Simulation summary

In the lab, LaNiO3 (R-3c) shows a band gap of 0 eV (a metal, no gap) and a Sommerfeld coefficient of 11.7 mJ/(mol K²) (on a single crystal). rhombohedral LaNiO₃ (R-3c) (u: 8.9, double counting: following, kelvin: 600) was studied in PBEsol+DMFT at 600 K with U = 8.9 eV, paramagnetic, where its paramagnet's gap by DMFT equals 0.0 eV, its mass enhancement by DMFT equals 2.8, its electronic heat capacity coefficient γ by DMFT, per formula unit equals 11.4 mJ/(mol K²), its paramagnet's largest lasting local moment along one axis by DMFT equals 0.6 μB and its largest instantaneous local moment along one axis by DMFT equals 1.37 μB.